Computed values

[PET-OMAD-S (machine-learned potential)] SrY2Se4 (P2/m): bulk elastic modulus = 41 GPa
[r2SCAN+rVV10] cubic AlAs (110)/tetragonal SnO2 (110) interface, fit 2: interface separation energy = 1.63 J m⁻², minimum interfacial distance = 1.75 Å, interfacial dipole shift = -1.04 eV
[r2SCAN] diamond (carbon), magnesium-magnesium pair (Mg_{C}–Mg_{C}) (remark: Mg_C–Mg_C(+2) is lower with its parts further apart; Mg_C–Mg_C(+2) may not be converged; a lower state of Mg_C–Mg_C(+2) may be missing): binding energy of the complex (Mg_{C}⁺ + Mg_{C}⁺ → (Mg_{C}–Mg_{C})²⁺, positive means attraction) = 2.97 eV
[r2SCAN] La4TiO4Se4 (C2/m) (remark: has imaginary modes): frequency of the most unstable phonon mode = -112 cm^-1, max. phonon frequency = 617 cm^-1, highest Γ-point LO phonon wavenumber = 611 cm^-1
[r2SCAN] UCo2 (Fd-3m): U 6d electron count per atom (filled states) = 3.2, uranium 6d band centre (filled states only, Fermi level at zero) = -3.30 eV, U 5f electron count per atom (filled states) = 3.0, uranium 5f band centre (filled states only, Fermi level at zero) = -1.40 eV, Co 3d electron count per atom (filled states) = 7.8, cobalt 3d band centre (filled states only, Fermi level at zero) = -2.22 eV
[r2SCAN] Gd6MgSi2S14 (P3): theoretical Eg^dir = 2.42 eV
[r2SCAN+rVV10 shifted to the HSE06 gap] BaSr3Sb2O (I4mm): ordinary index no at 589 nm (E ⊥ c) = 3.13, real part of the refractive index for E ∥ c at 589 nm = 3.14
[r2SCAN+rVV10 with HSE06 band edges] bilayer with AlOCl on top of InSe (remark: this method failed a lab check: barrier for holes): VBO (bottom layer − the top layer) = 2.44 eV
[r2SCAN with HSE06 band edges] sinoite (disilicon dinitride oxide), substitutional tin on the silicon site (Sn_{Si}), in the growth environment that most promotes this defect: formation energy at the VBM for charge state +1 = 2.63 eV, formation energy at the VBM for charge state 0 = 3.05 eV, formation energy at the VBM for charge state -1 = 8.05 eV, formation energy at the VBM for charge state -2 = 12.52 eV, formation energy at the VBM for charge state -3 = 19.25 eV, formation energy at the VBM for charge state -4 = 25.93 eV
[TM] Y3NbRu4 (P4/mmm): cell volume per atom = 18.3 Å3/atom
[r2SCAN+U] Ni2Pd3O8 (C2/m): total magnetic moment per atom = 0.00 μB per atom
[r2SCAN] HgCdO2 (C2/m), (010) surface: E_surf = 0.65 J m⁻²
[r2SCAN] K2Mo2O7 (P-1): cell volume per atom = 16.0 Å3/atom [measured: volume 15.79 Å³/atom (diffraction)]
[PBEsol] CrAlF6 (R-3), (11-20) surface, 5.0-Å-thick slab: largest local magnetic moment (spin contribution) = 2.334 Bohr magnetons
[r2SCAN] ScZn2Si2 (C2/m): principal component of the electric field gradient at the scandium site = 3.63 ×10²¹ V/m², electric field gradient asymmetry η at the scandium nucleus = 0.31, Sc NQCC (absolute value) = 19.3 MHz, maximum scandium nuclear quadrupole resonance (NQR) frequency = 4.10 MHz, principal component of the electric field gradient at the zinc site = 5.62 ×10²¹ V/m², electric field gradient asymmetry η at the zinc nucleus = 0.39
[r2SCAN] TaIr5Ga4 (P4/mmm): real part ε1 of the complex permittivity for 633 nm light = 1.2, ε2 at 633 nm = 15